crystal	space group	case	functional	remark	result	expt.
Sc15KB24	P-62m	-	r2SCAN+rVV10	-	E_f -0.75 eV/atom	-
ZrMg2O4	Fd-3m	-	HSE06	-	theoretical widest DOS gap near the Fermi level EF 6.185 eV; theoretical energy gap between occupied and unoccupied states 6.185 eV	-
Ni3Ta2S8	Pbam	at 600 K	r2SCAN	-	lattice contribution to the thermal conductivity along a within one grain of size 100 nm 1.6 W/mK; lattice contribution to the thermal conductivity along b within one grain of size 100 nm 1.2 W/mK; κL ∥ c (within one 100 nm grain) 12 W/mK	-
B20 CoSi	-	-	PBE0	-	length of lattice vector a 4.441 Å	a = 4.447 Å (FeSi type (B20), X-ray diffraction)
ScLiOS	P2_1/c	-	r2SCAN	-	NN Li–O separation 1.95 Å; NN Sc–O separation 2.06 Å; NN Li–S separation 2.44 Å	-
RhFeCr	P-6m2	-	r2SCAN	-	E_f -0.02 eV/atom	-
MoTeS	R3m	-	HSE06	-	theoretical smallest direct band-gap energy Eg,dir 1.84 eV; theoretical fundamental gap including spin–orbit effects 0.92 eV; theoretical direct gap Eg,dir with spin-orbit coupling included 1.67 eV	-
(001) CoCaN surface	P4_2/mmc	terminated by a half layer of Ca over CoN	r2SCAN	The ionisation energy lies outside the usual range, so it may be wrong	outward shift δz of outer Ca atoms with respect to mid-slab -0.27 Å	-
C8H16N2O8S2	P-1	-	r2SCAN+rVV10	-	NN H–N separation 1.03 Å; NN H–O separation 1.06 Å; NN C–H separation 1.09 Å; NN C–O separation 1.22 Å; NN H–S separation 1.35 Å	-
Tb3WO6(BO3)	P63	F on O's site, site 6c at 0.2 0.73 0.67, in the growth that favours it most	r2SCAN with HSE06 band edges	further charges may be stable	formation energy in the +1 charge state with the Fermi level at the valence band maximum -3.07 eV; formation energy in the 0 charge state with the Fermi level at the valence band maximum 0.53 eV	-
CdBeSe2	Pmc21	at 600 K	r2SCAN	-	cutoff frequency for 50% of the phonon heat transport 35 cm-1; cutoff frequency for 90% of the phonon heat transport 117 cm-1	-
Pt4AuP	C2/c	-	r2SCAN	-	interband contribution to ε2 at 3 eV 14; interband contribution to ε2 at 5 eV 9.3	-
Ag2NiCr	I4/mmm	-	r2SCAN	-	volume per atom 15.0 Å^3/atom	-
ordered GeSe0.5S0.5	Pmc2_1	point defect F_S	r2SCAN+rVV10 with HSE06 band edges	-	zero-phonon transition energy for electron capture by the q = 0 defect 0.93 eV; relaxation energy for electron capture in charge state 0 0.19 eV; mean phonon energy Eph for capture of an electron by the 0 charge state 21 meV; lower bound on the electron–phonon coupling strength (Huang–Rhys S) for electron capture at defect charge 0 9.1; classical electron capture barrier for charge state 0 0.74 eV; emission peak energy for radiative electron capture in charge state 0 0.75 eV	-
Ni9Fe2As	P4/mmm	point defect Sn_As, 1 in 4	PBEsol	-	length of lattice vector a 3.519 Å; c-axis lattice parameter 10.56 Å; mean distance between the dopant and its 12 nearest neighbours 2.572 Å; change in average atomic volume 1.067 %	-
HgPdTi4	P4/mmm	-	SevenNet-l3i5 (machine-learned potential)	-	frequency of the lowest Γ-point optical mode (negative values denote imaginary frequencies) 62.32 cm-1	-
RbAg2Cl3	Immm	-	r2SCAN+rVV10 shifted to the HSE06 gap	-	refractive index for 589 nm light polarised parallel to the a-axis 1.81; nb(589 nm) 1.90; refractive index along the c axis at 589 nm 1.91	-
Lu2PbBr2	R-3m	-	r2SCAN with spin–orbit coupling	-	electronic band gap at the r2SCAN+SOC level 0.00 eV	-
GaAs0.3125Sb0.6875/Al0.3125Ga0.6875As0.4375Sb0.5625 on InP(001)	-	-	HSE06 with spin–orbit coupling	-	conduction band offset (Al0.3125Ga0.6875As0.4375Sb0.5625 relative to GaAs0.3125Sb0.6875) 0.210 eV; valence band offset (GaAs0.3125Sb0.6875 relative to Al0.3125Ga0.6875As0.4375Sb0.5625) 0.265 eV; theoretical band gap Eg of GaAs0.3125Sb0.6875 0.652 eV; theoretical band gap Eg of Al0.3125Ga0.6875As0.4375Sb0.5625 1.13 eV	-
Bi2Sb2GeTe7	P-3m1	random alloy	HSE06	-	theoretical bowing parameter b of the energy gap -0.06 eV	-
Sc2(SeO3)3·3H2O	R3c	-	r2SCAN	without LO-TO splitting	top zone-centre optical mode 3644 cm-1	-
(11-20) WLa6O12 surface	R-3	terminated by La over O	r2SCAN	-	outward shift δz of outer La atoms with respect to mid-slab -0.15 Å	-
TmRh2Ge2	I4/mmm	-	r2SCAN	-	absorption cross section per unit volume of a small sphere in water from 400 to 700 nm 20 μm²/μm³; absorption cross section per unit volume of a small sphere in water from 700 to 1350 nm 5.2 μm²/μm³	-
GaFe3Nb2	P6_3/mmc	-	r2SCAN	-	resistivity × MFP, worst axis 19.8 ×10⁻¹⁶ Ω m²	-
Ag2Hf	P4/nmm	-	PBEsol	-	volume per atom 18.3 Å^3/atom	-
GaTeF	Pm	point defect Co_Ga, site 1b at 0.14 0.5 0.52, in the growth that favours it most	r2SCAN+rVV10 with HSE06 band edges	-	energy of defect formation with the Fermi level at the gap centre 1.08 eV	-
Rh2VTa5	P-4m2	-	r2SCAN	-	modulus of rigidity 115 GPa; elastic modulus 298 GPa; Poisson's ratio ν 0.29; crystallographic density Dx 14.7 g/cc; bulk modulus under hydrostatic loading 236 GPa; elastic anisotropy index Aᵁ 0.57	-
Cu2BaSiSe4	I222	+1.6% uniaxial strain along [100]	PBEsol	-	volume per atom 24.3 Å^3/atom	-
IrNiCsF6	Imma	-	r2SCAN+U	-	energy above the hull (EAH) 27 meV per atom; crystallographic density Dx 5.87 g/cc; E_form (SOC) -2.221 eV/atom	-
C26H10F2N4S2	P-1	-	r2SCAN with spin–orbit coupling	-	spin-splitting energy ΔE (VB) 0.00 meV; spin-splitting parameter α of the valence band 0.00 eV Å; CB spin splitting 0.00 meV; spin-splitting coefficient α for conduction electrons 0.00 eV Å	-
cubic Laves phase Al2Ce	-	-	r2SCAN+D4	-	volume per atom 21.0 Å^3/atom	volume 21.74 Å³/atom (diffraction)
(0001) Pt56IrCo15 surface	P-31m	-	r2SCAN	-	DFT-r2SCAN H2O adsorption energy -0.69 eV; DFT-r2SCAN NH3 adsorption energy -1.51 eV; adsorption energy of H2O relative to that of NH3 at the r²SCAN level 0.83 eV	-